{"formula": "RhPt2Zn3(101)", "sg": "P4/mmm", "case": "11.4 Å film", "xc": "HSE", "density of states within about 0.2 eV of the Fermi energy [states/eV per atom]": 0.255}
{"formula": "barium hafnium sulfide", "sg": "Pnma", "xc": "r2SCAN + spin-orbit coupling", "undoped electrical conductivity over relaxation time at 900 K [×10¹⁸ per Ω m s]": 0.0014}
{"formula": "La4As2TeSe", "sg": "P2/m", "xc": "r2SCAN+rVV10", "electric field gradient V_zz at Te [×10²¹ V/m²]": -1.18, "tellurium electric field gradient (EFG) asymmetry parameter": 0.74, "electric field gradient V_zz at Se [×10²¹ V/m²]": 0.50, "selenium electric field gradient (EFG) asymmetry parameter": 0.46}
{"formula": "CuInSe2", "sg": "I-42m", "case": "at 300 K", "xc": "r2SCAN+rVV10", "frequency at 50% cumulative lattice thermal conductivity [cm^-1]": 31, "frequency at 90% cumulative lattice thermal conductivity [cm^-1]": 60}
{"formula": "CuCo4AlSe8", "sg": "F-43m", "case": "at 300 K", "xc": "r²SCAN", "50% thermal conductivity accumulation frequency at 100 nm grain size [cm^-1]": 65, "90% thermal conductivity accumulation frequency at 100 nm grain size [cm^-1]": 139}
{"formula": "TiSn3S4Te4", "sg": "C2", "xc": "HSE", "density of states within about 0.4 eV of the Fermi energy [states/eV per atom]": 0.239}
{"formula": "R-3c InBO3 (10-14) with a R-3c ZnCO3 (10-14) overlayer", "xc": "r2SCAN+rVV10", "interfacial work of separation [J/m^2]": 1.86, "shortest interatomic distance across the interface [Å]": 2.00, "interfacial dipole [eV]": 0.0527}
{"formula": "Ca2PdPt3As4", "sg": "P-4m2", "xc": "r²SCAN", "worst-axis ρ_0λ [×10⁻¹⁶ Ω m²]": 28.0}
{"formula": "Hf6TiMnPd4", "sg": "I4mm", "case": "+4.5% shear strain between [110] and [001]", "xc": "PBEsol+DMFT", "remark": "not the ground state", "theoretical E_g [eV]": 0.00}
{"formula": "C8H18N4O6", "sg": "P2_1/c", "xc": "r2SCAN+rVV10", "volume [Å³ per atom]": 8.1, "experiment": "volume 8.67 Å³/atom (100 K, diffraction)"}
{"formula": "Tl3PrY2Se6", "sg": "C2/m", "xc": "HSE", "remark": "4f levels left out", "theoretical E_g [eV]": 1.72}
{"formula": "Ag2Ti4O9", "sg": "C2/m", "case": "Sr on Ag's site, site 4i at 0.06 0 0.16", "xc": "HSE", "remark": "further charges may be stable", "(1+/0) CTL above the VBM [eV]": 2.67, "(1+/0) CTL below the CBM [eV]": 0.51}
{"formula": "SrSb2O4", "sg": "C2/m", "xc": "r2SCAN+rVV10", "number of electrons in occupied 5s states per Sb atom": 1.5, "occupied Sb 5s band centre relative to the VBM [eV]": -6.09, "number of electrons in occupied 5p states per Sb atom": 1.6, "occupied Sb 5p band centre relative to the VBM [eV]": -3.18, "number of electrons in occupied 2p states per O atom": 5.1, "occupied O 2p band centre relative to the VBM [eV]": -2.61}
{"formula": "In3Al5As3Sb5", "sg": "R3m", "xc": "GGA-PBEsol", "ΔE_f [eV/atom]": -0.14}
{"formula": "YBiMg2O6", "sg": "R3", "xc": "r²SCAN", "in-plane (ab) electron effective mass [mₑ]": 0.56, "electron effective mass along c [mₑ]": 0.72}
{"formula": "PtSnBi3", "sg": "C2/m", "xc": "r2SCAN+rVV10", "volume [Å³ per atom]": 28.6}
{"formula": "TlSmTe2", "sg": "R-3m", "case": "at 300 K", "xc": "r2SCAN+rVV10", "a-axis lattice thermal conductivity [W/m·K]": 1.4, "b-axis lattice thermal conductivity [W/m·K]": 1.4, "lattice thermal conductivity κ_l in the c direction [W/m·K]": 1.2}
{"formula": "TiRhSi", "sg": "Pnma", "xc": "r²SCAN", "plasma frequency [eV]": 2.7, "⟨v_F²⟩^(1/2) [×10⁶ m/s]": 0.22, "logarithmic average phonon frequency ω_log [meV]": 20, "Allen–Dynes root-mean-square phonon frequency ω_2 [meV]": 24, "λ⟨ω²⟩ [meV²]": 400, "energy below which phonons contribute 50% of the EPC constant λ [meV]": 19}
{"formula": "RbK2HgF6", "sg": "P2_1/c", "xc": "r²SCAN", "Néel point [K]": 2.2, "magnetic transition temperature from mean-field theory (MFT) [K]": 2.9, "paramagnetic Curie–Weiss temperature [K]": -0.85, "total magnon bandwidth W_mag [meV]": 2.0}
{"formula": "La2Pt9Al", "sg": "Cmmm", "xc": "r²SCAN", "remark": "metallic, and in good metals electrons carry most of the heat", "ratio of bulk to shear moduli (K/G)": 2.70, "v_l [km/s]": 4.23, "v_t [km/s]": 2.10, "average sound velocity [km/s]": 2.36, "Θ_D [K]": 266, "glass limit of κ_lat [W/m·K]": 0.67}
{"formula": "La5In2Sn2", "sg": "Cmce", "case": "Sn-119 Mossbauer data", "xc": "r²SCAN", "Sn isomer shift δ (vs. CaSnO3 or SnO2) [mm/s]": 1.89, "quadrupolar splitting for Sn [mm/s]": -1.27, "electric field gradient V_zz at Sn [×10²¹ V/m²]": 15.3, "tin electric field gradient (EFG) asymmetry parameter": 0.17}
{"formula": "Ca2SiO4", "sg": "P21/c", "xc": "r²SCAN", "mean phonon frequency ⟨ω⟩ for Ca atoms [cm^-1]": 225, "mean phonon frequency ⟨ω⟩ for Si atoms [cm^-1]": 594, "mean phonon frequency ⟨ω⟩ for O atoms [cm^-1]": 458}
{"formula": "Ba2CuGe3", "sg": "Fmmm", "xc": "r²SCAN", "450 nm reflectance [%]": 39, "550 nm reflectance [%]": 43, "633 nm reflectance [%]": 43, "650 nm reflectance [%]": 42}
{"formula": "LaAg2Zn", "case": "film with its surfaces parallel to the (11-20) planes, about 11 Å thick (on the ordered crystal's own axes)", "xc": "BEEF-vdW", "density of states within about 0.2 eV of the Fermi energy [states/eV per atom]": 0.836}